First-principles data

- magnesite (MgCO3) in R-3c, +1.6% biaxial strain in the (10-10) plane: HSE06@PBE calculated minimum vertical band gap 7.646 eV
- rock salt strontium monotelluride: PBEsol calculated minimum vertical band gap 2.318 eV [observed: smallest direct gap = 3.6 eV (optical spectroscopy)]
- zinc blende boron monophosphide: GW (G₀W₀@PBE) calculated minimum vertical band gap 4.287 eV [observed: BP (F-43m): smallest direct gap = 4.25 eV (film, photo- and electroreflectance)]
- sinoite (disilicon dinitride oxide): HSEsol calculated minimum vertical band gap 6.474 eV
- 1T-hafnium(IV) selenide: PBE+D3(BJ) calculated minimum vertical band gap 1.380 eV [observed: smallest direct gap = 2.02 eV (1T, reflectivity)]
- tetragonal Rb3TaO8 (rubidium tantalum oxide) in No. 121: HSE06@PBE calculated minimum vertical band gap 5.739 eV
- orthorhombic ordered AlP0.25Sb0.75 in No. 25, (001) biaxial strain, ε = +2%: PBE+D3 calculated minimum vertical band gap 0.666 eV
- cubic boron monoarsenide, (001) biaxial strain, ε = +2%: GFN1-xTB (tight binding) calculated minimum vertical band gap 3.080 eV [observed: unstrained BAs (F-43m): smallest direct gap = 4.12 eV (298 K, ellipsometry)]
- 4H-zinc monosulfide in No. 186, (0001) biaxial strain, ε = +0.8%: HSE06@PBE calculated minimum vertical band gap 3.117 eV [observed: unstrained ZnS (4H, P63mc): band gap = 3.85 eV]
- zircon-type hafnium(IV) silicate: PBE0@PBE calculated minimum vertical band gap 8.638 eV
- CdHgS2 in R3m, -0.5% uniaxial strain along [11-20]: HSE06@PBE calculated minimum vertical band gap 0.965 eV
- MgCdSe2 in P3m1: LDA calculated minimum vertical band gap 1.263 eV
- tetragonal lead(II) titanate, (001) biaxial strain, ε = +0.8%: GW (G₀W₀@PBE) calculated minimum vertical band gap 3.896 eV
- half-Heusler NiSbY, 3 GPa: PBE+SOC calculated minimum vertical band gap 1.264 eV
- tetragonal ordered Sc0.5Al0.5N in No. 115: HSE03 calculated minimum vertical band gap 3.999 eV
- cubic cadmium(II) telluride: HSE06 calculated minimum vertical band gap 1.569 eV [observed: band gap = 1.44 eV]
- trigonal C2SiTi in No. 156, -1% uniaxial strain parallel to [0001]: HSE06 calculated minimum vertical band gap 1.745 eV
- tetragonal ordered Ge0.75Si0.25 in No. 115, (001) biaxial strain, ε = +1.5%: r2SCAN calculated minimum vertical band gap 0.736 eV
- layered alpha-lithium aluminium oxide, (11-20) biaxial strain, ε = +0.8%: PBEsol calculated minimum vertical band gap 6.306 eV
- thortveitite-type magnesium diarsenate (110) surface, film thickness 5.1 Å: HSE06@PBE calculated minimum vertical band gap 5.327 eV
- orthorhombic lead(II) zirconate in No. 38: r2SCAN calculated minimum vertical band gap 3.344 eV
- clausthalite (lead monoselenide), (111) in-plane biaxial strain of -1.5%, no out-of-plane cell relaxation: PBE calculated minimum vertical band gap 0.341 eV [observed: unstrained PbSe (rocksalt, Fm-3m): smallest direct gap = 0.29 eV (300 K, direct)]
- 2H-LiNbS2 in No. 194, -1% uniaxial strain parallel to [0001]: PBEsol calculated minimum vertical band gap 1.554 eV
- NaCl-type barium monotelluride, +1.5% uniaxial strain parallel to [001]: PBE0@PBE calculated minimum vertical band gap 3.288 eV
- wurtzite gallium monophosphide: GW (G₀W₀@LDA) calculated minimum vertical band gap 1.966 eV [observed: GaP (P63mc): band gap = 2.19 eV (nanostructure, film, 10 K, photoluminescence excitation)]
- rhombohedral AsB2Sb in No. 160, +3% uniaxial strain parallel to [0001]: PBE+D3 calculated minimum vertical band gap 1.553 eV
- galena (lead monosulfide): HSE06 calculated minimum vertical band gap 0.774 eV [observed: smallest direct gap = 0.41 eV (rocksalt, 300 K, direct)]
- rhombohedral Sc2InGaSe6 (scandium indium gallium selenide) in No. 146, (0001) biaxial strain, ε = +2%: GW (G₀W₀@PBE) calculated minimum vertical band gap 1.321 eV
- monoclinic CrMoO6 (chromium molybdenum oxide) in No. 6, keeping the WMoO6 lattice: rVV10 (remark: doubtful) calculated minimum vertical band gap 1.121 eV
- zinc blende ZnSe: HSE06 calculated minimum vertical band gap 2.513 eV [observed: band gap = 2.6 eV (300 K)]
- cubic Be5Pt intermetallic in No. 216, keeping the Be5Co lattice: PBEsol calculated minimum vertical band gap 0.880 eV
- tetragonal LiSrGaP2 (lithium strontium gallium phosphide) in No. 119, -2% uniaxial strain parallel to [110]: GW (G₀W₀@PBE) calculated minimum vertical band gap 1.479 eV